At the PBEsol+DMFT level, Mo₃PtS₄Te₄ (R3m, no. 160) shows an electronic specific-heat coefficient γ of 6.79 mJ/(mol K²). At the PBEsol+DMFT level, iron tetraboride (FeB4) (Immm, no. 71) shows an electronic specific-heat coefficient γ of 2.250 mJ/(mol K²). Experimentally, FeB4 (Pnnm) has a Sommerfeld coefficient of 10.2 mJ/(mol K²) (from the specific heat). According to r²SCAN, SrPd₂P₄ (Fddd, no. 70) has a convex hull distance ΔE_hull of 39 meV atom⁻¹, an E_coh per atom of 4.07 eV per atom, a N(E_F) of 0.36 per eV per atom, a bare Sommerfeld coefficient of 5.88 mJ/(mol K²) and a calculated density of 5.32 g cm⁻³. At the PBEsol+DMFT level, NbPtS₃Se (Pm, no. 6) shows an electronic specific-heat coefficient γ of 7.674 mJ/(mol K²). According to r²SCAN, V₅Ru₆Ga (Cmmm, no. 65) has a convex hull distance ΔE_hull of 15 meV atom⁻¹, an E_coh per atom of 5.72 eV per atom, a N(E_F) of 0.70 per eV per atom, a bare Sommerfeld coefficient of 19.8 mJ/(mol K²) and a calculated density of 9.62 g cm⁻³. At the r²SCAN level, BaP10 (Cmc21) shows a 50 K vibrational entropy of 34 J/(mol K), a 100 K vibrational entropy of 91 J/(mol K), a 200 K vibrational entropy of 199 J/(mol K), a 298 K vibrational entropy of 285 J/(mol K), a 600 K vibrational entropy of 460 J/(mol K) and a 1000 K vibrational entropy of 596 J/(mol K). At the a learned potential, harmonic, at constant volume, without any electrons' part, on a structure that the potential relaxed and DFT didn't level, Ba₃BiO (Pm-3m, no. 221) shows a harmonic phonon heat capacity at 298 K calculated with a machine-learned potential of 121.0 J/(mol K). According to r²SCAN, La₄MgIn₁₂ (Im-3m, no. 229) has a convex hull distance ΔE_hull of 11 meV atom⁻¹, an E_coh per atom of 3.28 eV per atom, a N(E_F) of 0.62 per eV per atom, a bare Sommerfeld coefficient of 25.0 mJ/(mol K²) and a calculated density of 7.09 g cm⁻³. According to PBEsol+DMFT, TiAg (Pmma) has an electronic specific-heat coefficient γ of 13.200 mJ/(mol K²). According to r²SCAN, SrLa₂MgRh (P4/mmm, no. 123) has a convex hull distance ΔE_hull of 81 meV atom⁻¹, an E_coh per atom of 3.69 eV per atom, a N(E_F) of 0.58 per eV per atom, a bare Sommerfeld coefficient of 6.90 mJ/(mol K²) and a calculated density of 4.82 g cm⁻³. At the PBEsol+DMFT level, ordered Hf₀.₅Ti₀.₅SeTe (P2/m, no. 10) shows an electronic specific-heat coefficient γ of 1.755 mJ/(mol K²). According to r2SCAN+rVV10, amorphous B₇₃N₂₇ (2.450 g/cc) (remark: a learned potential made the glass) has a S_vib at room temperature of 0.830 k_B per atom and a zero-point energy of 132 meV atom⁻¹. At the r²SCAN level, Mg₁₄AlSn (Amm2, no. 38) shows a convex hull distance ΔE_hull of 49 meV atom⁻¹, an E_coh per atom of 1.93 eV per atom, a N(E_F) of 0.39 per eV per atom, a bare Sommerfeld coefficient of 14.6 mJ/(mol K²), a calculated density of 2.28 g cm⁻³ and a formation energy with SOC of -0.003 eV per atom. At the r2SCAN+rVV10 level, PbTe₂ (Pa-3, no. 205) shows a heat capacity at 50 K and constant volume of 51.0 J/(mol K), a heat capacity at 100 K and constant volume of 66.3 J/(mol K), a heat capacity at 200 K and constant volume of 72.3 J/(mol K), a heat capacity at 298 K and constant volume of 73.8 J/(mol K), a heat capacity at 600 K and constant volume of 74.7 J/(mol K) and a heat capacity at 1000 K and constant volume of 74.7 J/(mol K). At the PBEsol+DMFT level, ordered Zr₁.₅Ti₀.₅N (Amm2, no. 38) shows an electronic specific-heat coefficient γ of 4.101 mJ/(mol K²). According to PBEsol+DMFT, tetragonal TiIr has an electronic specific-heat coefficient γ of 5.662 mJ/(mol K²). According to r2SCAN+U, KCr₃F₉ (Amm2, no. 38) has a convex hull distance ΔE_hull of 13 meV atom⁻¹, a N(E_F) of 0.10 per eV per atom, a bare Sommerfeld coefficient of 3.1 mJ/(mol K²) and a calculated density of 3.25 g cm⁻³. According to PBEsol+DMFT, Ti2SiAsTe2 (P-4m2) has an electronic specific-heat coefficient γ of 5.712 mJ/(mol K²). According to r²SCAN, cubic scandium trihydride (ScH3) has a convex hull distance ΔE_hull of 114 meV atom⁻¹, an E_coh per atom of 3.25 eV per atom, a N(E_F) of 0.19 per eV per atom, a bare Sommerfeld coefficient of 1.80 mJ/(mol K²) and a calculated density of 2.98 g cm⁻³. According to r²SCAN, Mg₂SnN (R-3m, no. 166) has a convex hull distance ΔE_hull of 57 meV atom⁻¹, an E_coh per atom of 3.44 eV per atom, a N(E_F) of 0.24 per eV per atom, a bare Sommerfeld coefficient of 2.28 mJ/(mol K²), a calculated density of 4.47 g cm⁻³ and a formation energy with SOC of -0.569 eV per atom. At the r²SCAN level, MgNi₃Al₂ (P4/mmm, no. 123) shows a convex hull distance ΔE_hull of 3 meV atom⁻¹, an E_coh per atom of 4.32 eV per atom, a N(E_F) of 0.48 per eV per atom, a bare Sommerfeld coefficient of 6.84 mJ/(mol K²) and a calculated density of 5.66 g cm⁻³. At the r²SCAN level, Zr2CrIr2CuAl2 (P-4m2) shows a convex hull distance ΔE_hull of 72 meV atom⁻¹, an E_coh per atom of 5.72 eV per atom, a N(E_F) of 0.22 per eV per atom, a bare Sommerfeld coefficient of 4.24 mJ/(mol K²), a calculated density of 9.71 g cm⁻³ and a formation energy with SOC of -0.690 eV per atom. According to r2SCAN, harmonic, NaTl₂BiF₆ (C2/c, no. 15) (element: F) has an ω_upper/ω_lower of the lowest phonon gap (r2SCAN, 1 if none) of 1.08, a vibrational zero-point energy at the r²SCAN level of 30.2 meV atom⁻¹, a lattice vibrational entropy (r2SCAN, T = 298 K) of 388 J/(mol K), a centroid of the r2SCAN partial phonon DOS of F of 205 cm^-1, a F-sublattice mean force constant at the r2SCAN level of 61 N/m and a 1D u_rms(F) at 0 K (r2SCAN) of 0.0785 Å. At the r²SCAN level, V₂Mn₃Al₃ (Immm, no. 71) shows a convex hull distance ΔE_hull of 30 meV atom⁻¹, an E_coh per atom of 4.05 eV per atom, a N(E_F) of 0.42 per eV per atom, a bare Sommerfeld coefficient of 7.92 mJ/(mol K²) and a calculated density of 5.23 g cm⁻³.